Calculated properties

tetragonal Zr<sub>8</sub>Ge<sub>7</sub>OsO<sub>32</sub> (I-4)
functional: DFT-r2SCAN
density: 6.36 g/cm³
cohesive energy: 6.28 eV/atom

monoclinic MgAl<sub>2</sub>Nb<sub>6</sub>C<sub>3</sub> (Cm), Cm ordered phase, 33% dissimilar pairs
functional: DFT-PBEsol
density of states within about 0.4 eV of the Fermi level: 0.427 states/eV per atom
energy relative to the Cm order with 67% unlike pairs: 4.727 meV/atom

monoclinic InAl<sub>3</sub>AsSb<sub>3</sub> (Cm)
functional: r2SCAN+SOC
remark: doubtful: it includes the strain energy of another functional's geometry
energy of formation: -0.31 eV/atom

cubic antiperovskite trisodium oxybromide
functional: DFT-r2SCAN
gap slope with pressure: 95.1 meV/GPa
calculated gap slope with log volume: -3.43 eV
calculated least direct gap slope with log volume: -3.43 eV
hydrostatic bulk modulus: 36.1 GPa
expt.: bulk modulus = 58.6 GPa (cubic)

tetragonal neodymium vanadate
functional: AM05
volume: 14.4 Å³/atom
expt.: volume = 14.39 Å³/atom (diffraction)

tetragonal SnSiGe<sub>2</sub> (P-4m2)
functional: GFN1-xTB (tight binding)
volume: 25.2 Å³/atom

orthorhombic Ag<sub>2</sub>ZnSnTe<sub>2</sub>S<sub>2</sub> (Fmm2), negative charge carriers (e⁻)
functional: r2SCAN with spin–orbit coupling
remark: The undoped crystal's own electrons and holes change the coefficient by 10 μV/K or more up to 10¹⁹ per cm³ at 300 K, up to 10²⁰ at 600 K and up to 10²⁰ at 900 K, and the second set's often at heavier doping and lower temperature too. Those values, of which some even have their sign reversed, hang on the overlap, and on giving electrons and holes the same relaxation time. r2SCAN can close a real gap. HSE06 gives these bands a gap of 0.24 eV
highest power factor over relaxation time (300 K): 4.0 ×10¹⁰ W/(m K² s)
highest power factor over relaxation time (600 K): 14 ×10¹⁰ W/(m K² s)
highest power factor over relaxation time (900 K): 26 ×10¹⁰ W/(m K² s)

Sr4Bi2S (Cmce)
functional: HSE06 with spin–orbit coupling
undoped conductivity over relaxation time (300 K): 3.6e-06 ×10¹⁸ per Ω m s
undoped conductivity over relaxation time (600 K): 0.0046 ×10¹⁸ per Ω m s
undoped conductivity over relaxation time (900 K): 0.067 ×10¹⁸ per Ω m s

CaF<sub>2</sub> (111) [Fm-3m] on BaO<sub>2</sub> (110) [I4/mmm], lattice match 3
functional: r2SCAN+rVV10
work of separation: 0.458 J/m²
shortest distance across: 2.46 Å
interface dipole: 1.16 eV

gupeiite (triiron silicide), ε_[001] = -1.2%, uniaxial
functional: PBEsol+DMFT
largest lasting moment of a d shell in the paramagnet: 2.285 μB
largest instantaneous moment of a d shell: 2.567 μB

ZnSiBi2 (I-42d)
functional: r2SCAN+rVV10
density: 7.05 g/cm³
energy above competing phases: 220 meV/atom
cohesive energy: 2.68 eV/atom
states at Fermi level: 0.01 per eV per atom

trigonal Cd<sub>2</sub>O(OH)<sub>2</sub> (P-3m1)
functional: DFT-HSE06
calculated band gap: 2.24 eV

AgNi2VS4 (P-42m), at 300 K
functional: DFT-r2SCAN
cubic forces at classical thermal displacements percent of harmonic: 21
four phonon percent of heat carrying phonons scattering: 24
tunnelling percent of conductivity: 5

Sr2ScSnO6 (Fm-3m)
functional: DFT-r2SCAN
wavelength (dip in reflectance): 730 nm
reflectance (dip in reflectance): 1 %

monoclinic TiSnO<sub>4</sub> (Cm), missing Ti atom, 2a site at (0, 0, 0)
functional: r2SCAN with HSE06 band edges
unpaired electrons (charge -4): 0.00

trigonal La<sub>3</sub>Ga<sub>3</sub>Al<sub>2</sub>SnO<sub>14</sub> (P321)
functional: HSE06, on the structure from r2SCANh
electronic permittivity in HSE06: 3.48

LaMg2Zn (Cmcm)
functional: DFT-r2SCAN
permittivity at 633 nm (ε1): -13
permittivity at 633 nm (ε2): 25

orthorhombic barium hexafluorozirconate (BaZrF<sub>6</sub>) (Cmme), face: (0 2 1)
functional: DFT-r2SCAN
surface energy of the lowest termination of (021): 0.55 J/m²

Li2SiSeO6 (R3), on the lattice of Li2SiTeO6
functional: DFT (LDA)
hole mass (harmonic mean over directions): 2.648 m_e

SrGd2Al2O7 (I4/mmm)
functional: DFT-r2SCAN
Curie Weiss temperature: -13 K

orthorhombic RbKPuO<sub>4</sub> (Cmcm)
functional: r2SCAN+U
magnetisation: 0.18 T

tetragonal BaPtBr<sub>4</sub> (I-4m2)
functional: r2SCAN+rVV10
calculated least direct gap: 1.79 eV
calculated band gap with spin-orbit coupling: 1.55 eV

monoclinic Cs<sub>2</sub>KMn<sub>3</sub>F<sub>12</sub> (C2/c)
functional: r2SCAN+U
quadrupole coupling size (K): 1.91 MHz
highest NQR line (K): 1.00 MHz

simple cubic bismuth
functional: r2SCAN+rVV10
plasma frequency: 11.85 eV
rms Fermi velocity: 18.6 ×10⁵ m/s
resistivity times mean free path: 6.63 ×10⁻¹⁶ Ω m²